DFT results

[HSE06] CsCuBr3 in C2221: calculated E_g^dir = 1.80 eV
[HSE06] BaAg₂SnSe₄ in Ama2: calculated E_g^dir = 1.78 eV, calculated band-gap energy (incl. SOC) = 1.57 eV, calculated direct band gap with SOC = 1.70 eV; vs measured: BaAg2SnSe4 (I222): band gap 1.42 eV (298 K, diffuse reflectance)
[HSE06] CsTl₂Sb₂Cl₉ in P3̄m1: calculated E_g^dir = 2.84 eV, calculated band-gap energy (incl. SOC) = 2.40 eV, calculated direct band gap with SOC = 2.64 eV
[HSE06] BiNiIrO₆ in P4₂nm: calculated E_g^dir = 1.40 eV
[HSE06] LiAgCuBr4 in Imma: calculated E_g^dir = 1.43 eV
[HSE06] NpP2O6F2 in C2/m: calculated E_g^dir = 3.75 eV
[HSE06] Ba2AgCuSe2F2 in P-4m2: calculated E_g^dir = 2.41 eV, calculated band-gap energy (incl. SOC) = 2.36 eV
[HSE06] Rb₃I₂Br in Immm: calculated E_g^dir = 4.92 eV, calculated band-gap energy (incl. SOC) = 4.62 eV
[r²SCAN] Na₃YBi₂S₆ in C2/m: calculated E_g^dir = 2.62 eV, calculated band-gap energy (incl. SOC) = 1.82 eV
[HSE06] Tl2CaPbO6 in R3: calculated E_g^dir = 1.32 eV, calculated band-gap energy (incl. SOC) = 1.29 eV, calculated direct band gap with SOC = 1.29 eV
[r²SCAN+U] CdV2O4 in I41/a: calculated E_g^dir = 1.43 eV
[HSE06] CsCuPTeSe₂ in P2₁/c: calculated E_g^dir = 2.37 eV, calculated band-gap energy (incl. SOC) = 2.30 eV
[HSE06] Rb₂HfAs₂S₆ in P3̄: calculated E_g^dir = 2.69 eV, calculated band-gap energy (incl. SOC) = 2.65 eV, calculated direct band gap with SOC = 2.68 eV
[r²SCAN+rVV10] RaPuS₃ in Pnma: calculated E_g^dir = 0.62 eV, calculated band-gap energy (incl. SOC) = 0.59 eV
[HSE06] Cs4WS5 in P21: calculated E_g^dir = 1.44 eV, calculated band-gap energy (incl. SOC) = 1.37 eV
[HSE06] Cd(CH₄N₂S)₂(SCN)₂ in P1̄: calculated E_g^dir = 4.78 eV, calculated band-gap energy (incl. SOC) = 4.64 eV
[HSE06] CuSbSe in Pnma: calculated E_g^dir = 0.57 eV, calculated band-gap energy (incl. SOC) = 0.35 eV, calculated direct band gap with SOC = 0.43 eV
[r²SCAN] Li₂Mo₃S₄ in P1: calculated E_g^dir = 1.69 eV
[HSE06] CuMg3Cl8 in C2/m: calculated E_g^dir = 2.78 eV
[HSE06] C₁₄H₁₄Cl₂N₄O₄ in P2₁/c: calculated E_g^dir = 2.97 eV, calculated band-gap energy (incl. SOC) = 2.97 eV
[HSE06] Ca₃Sc₂Ge₃O₁₂ in Ia3̄d: calculated E_g^dir = 5.54 eV, calculated band-gap energy (incl. SOC) = 5.50 eV
[HSE06] delafossite LaCuO2 in R-3m: calculated E_g^dir = 3.94 eV
[r²SCAN+rVV10] CsScPo₂ in P6₃/mmc: calculated E_g^dir = 1.40 eV, calculated band-gap energy (incl. SOC) = 0.14 eV
[r²SCAN+D4] Cu2CdSiS4 in Pmn21: calculated E_g^dir = 1.49 eV; vs measured: band gap 2.45 eV (orthorhombic)